| Crystal | Space group | Case | Functional | Remark | Result | measured |
|---|---|---|---|---|---|---|
| SnRh₃ | I4/mmm | - | DFT (r2SCAN) | - | C11 306 GPa; C12 171 GPa; C13 183 GPa; C33 314 GPa; C44 112 GPa; C66 89.6 GPa | - |
| K3Ti2NbO8 | P-3m1 | - | r2SCAN + SOC | - | hole-band spin splitting 0.00 meV; k-linear spin-splitting coefficient of the valence band 0.00 eV Å; conduction-band spin splitting Δc 0.00 meV; conduction-band spin-splitting coefficient α 0.00 eV Å | - |
| BiZnPd₁₄ | P4/mmm | - | DFT (r2SCAN) | - | R at λ = 450 nm 59 %; R at λ = 550 nm 64 %; R at λ = 633 nm 69 %; R at λ = 650 nm 69 % | - |
| RbCu2HfCl8 | P-1 | - | r2SCAN+U+rVV10 | - | modulus of the Cu atomic spin moment with SO coupling 0.32 μ_B | - |
| ThSe2 | Pnma | at 600 K | r2SCAN+rVV10 | - | phononic part of the thermal conductivity for heat flow along the crystallographic a axis 0.95 W/mK; b-direction phonon thermal conductivity kph 0.83 W/mK; phonon thermal conductivity parallel to c 0.84 W/mK | - |
| AlPt₂Pd₆ | C2/m | - | DFT (r2SCAN) | - | zz component of the Al electric-field-gradient tensor in its principal axis system -0.87 ×10²¹ V/m²; (Vxx − Vyy)/Vzz at the Al site 0.10; absolute value of eQV_zz/h at the aluminum nucleus 3.09 MHz; highest NQR transition frequency for Al 0.925 MHz | - |
| RuRh6Pt | P4/mmm | - | DFT (r2SCAN) | - | average Bader charge of Ru 0.24 e; average Bader charge of Rh 0.02 e; average Bader charge of Pt -0.34 e | - |
| TlAgTe | Pnma | interstitial H | r2SCAN+rVV10 with HSE06 band edges | - | E(+1/-1) - E_VBM 0.73 eV; E_CBM - E(+1/-1) 0.36 eV | - |
| K2Cd(SeCN)4·2H2O | C2/c | - | r2SCAN+rVV10 | - | average Bader charge of Se -0.01 e | - |
| PdNaH₂F₈ | P1̄ | - | r2SCAN+rVV10 | - | effective mass of electrons 7.90 m_0 | - |
| Cu₂Sr₃O₄Br₂ | I4/mmm | - | r2SCAN+rVV10 | - | atomic volume 17.1 Å³/atom | - |
| Dy₂TbLi₃S₆ | C2/m | - | r2SCAN shifted to the HSE06 gap | - | n(0) 2.33; high-frequency dielectric constant 5.42; refractive index at 589 nm 2.45; static electronic birefringence 0.097; refractive-index anisotropy at 589 nm 0.118; Abbe number 15 | - |
| C₅H₁₃N₃O₄S | P1̄ | - | r2SCAN+rVV10 shifted to the HSE06 gap | - | photon energy hν at the 1 per micron onset of direct absorption 4.40 eV; calculated onset energy in excess of the band gap Eg 0.20 eV; photon energy hν at the 10 per micron onset of direct absorption 4.40 eV; linear absorption coefficient (direct transitions, 589 nm) 0.00 per μm; maximum theoretical PV efficiency for a 0.5-micrometer-thick absorber (direct absorption only) 0.0 % | - |
| ordered In₀.₇₅Ga₀.₂₅N | Pmn2₁ | - | DFT (r2SCAN) | - | K0 152 GPa | - |
| ordered Mg₀.₇₅Zn₀.₂₅Se | P4̄3m | - | DFT (r2SCAN) | - | aa component of the lattice thermal conductivity tensor at 300 K (BTE with r2SCAN force constants) 16.15 W/mK; b-axis lattice thermal conductivity at 300 K from the Boltzmann transport equation with r2SCAN 16.15 W/mK; c-axis lattice thermal conductivity at 300 K from the Boltzmann transport equation with r2SCAN 16.15 W/mK; r2SCAN BTE mean free path Λ50 at 50% thermal conductivity accumulation at 300 K 130.3 nm; mean κ_lat at 300 K with no phonon–isotope scattering (r2SCAN phonon BTE) 17.30 W/mK; r2SCAN BTE 4ph share of heat-carrying phonon scattering at T = 300 K 15.2 % | - |
| amorphous Ge35Sb34Te31 | - | - | r2SCAN+rVV10 | a learned potential made the glass | mass density 5.719 g cm⁻³; Young's modulus E 33.576 GPa; average coordination number 3.143; mean bond length 2.728 Å; formation energy E_f 0.099 eV atom⁻¹ | - |
| VNi7 | Fm-3m | - | DFT (LDA) | doubtful; without LO-TO splitting | highest optical phonon frequency at Γ 323 cm-1 | - |
| Al₄InAs₂Sb₃ | Cm | +2% strain along [010], no Poisson relaxation | PET-OMAD-S+D3(BJ) (machine-learned potential) | - | lowest ω_opt(Γ) (< 0 if imaginary) 39.70 cm-1 | - |
| PuY₂Rb₂S₆ | C2/m | - | r2SCAN+rVV10 | - | distance to the convex hull 22 meV/atom; cohesive energy Ec 5.02 eV atom⁻¹; ρ 4.05 g cm⁻³; energy of formation including the spin-orbit interaction -2.078 eV atom⁻¹ | - |
| Bi₂InSe₄ | R3̄m | - | DFT (LDA) | doubtful: it includes the strain energy of another functional's geometry | heat of formation -0.33 eV atom⁻¹ | - |
| Gd₂SrO₄ | Pnma | - | DFT (r2SCAN) | - | m*h,a 4.5 m_0; hole mass along the b-axis 5.8 m_0; effective hole mass along the crystallographic c axis 6.6 m_0 | - |
| AuLaBaTe₂S | Cmcm | - | r2SCAN + SOC | The undoped crystal's own electrons and holes change the coefficient by 10 μV/K or more up to 10¹⁸ per cm³ at 900 K, and the second set's often at heavier doping and lower temperature too. Those values hang on the gap, and on giving electrons and holes the same relaxation time. r2SCAN usually makes a gap too narrow | number density of carriers of each sign without doping at 600 K 1.9e+15 cm^-3; number density of carriers of each sign without doping at 900 K 1.3e+17 cm^-3 | - |
| Y₈As₃PTe₄ | R3̄m | - | r2SCAN+rVV10 | - | C11 138 GPa; C12 36.8 GPa; C13 52.3 GPa; C33 121 GPa; C44 63.0 GPa; C14 -22.0 GPa | - |
| SrCaGe3 | Cmcm | - | DFT (r2SCAN) | - | perceptual lightness L* 71; a* (CIELAB colour) 1; CIELAB yellow-blue coordinate b* 3; colour coordinate C* (CIELAB) 4 | - |
| BiI₃ | P3̄1m | - | r2SCAN+rVV10 | - | K0 12 GPa | BiI3 (trigonal layered R-3): bulk modulus 14 GPa (synchrotron XRD in diamond anvil cell) |
| elpasolite-type N₂H₈NaFeF₆ | - | - | r2SCAN+U | - | occupation n_2p per F atom 5.7; DOS-weighted average of E − E_VBM over occupied F 2p states -1.92 eV | - |
| ReCdRa₂O₆ | Fm3̄m | - | DFT (r2SCAN) | - | atomic volume 15.0 Å³/atom | - |
| ordered MgSe₀.₂₅Te₀.₇₅ | I4̄2m | - | DFT (LDA) | - | atomic volume 30.3 Å³/atom | - |
| MoO₂ | Fm3̄m | - | r2SCAN+U | - | lattice vibrational free energy at 50 K 79 meV/atom; lattice vibrational free energy at 100 K 78 meV/atom; lattice vibrational free energy at 200 K 73 meV/atom; lattice vibrational free energy at 298 K 62 meV/atom; lattice vibrational free energy at 600 K -5 meV/atom; lattice vibrational free energy at 1000 K -148 meV/atom | - |
| Au₄PtCa₅ | P4/mmm | - | DFT (r2SCAN) | - | energy width ΔE of the hyperbolic window 0.00 eV; avg. Im ε_inter for λ from 800 to 2500 nm 8.6 | - |
| ordered GaSe₁.₇₅S₀.₂₅ | P1 | - | hybrid DFT (HSE06) | - | heat of formation -0.52 eV atom⁻¹ | - |
| C₂₀H₁₈Br₂O₄ | P1̄ | - | r2SCAN+rVV10 shifted to the HSE06 gap | - | photon energy hν at the 1 per micron onset of direct absorption 3.79 eV; calculated onset energy in excess of the band gap Eg 0.13 eV; photon energy hν at the 10 per micron onset of direct absorption 3.84 eV; linear absorption coefficient (direct transitions, 589 nm) 0.00 per μm; maximum theoretical PV efficiency for a 0.5-micrometer-thick absorber (direct absorption only) 0.3 % | - |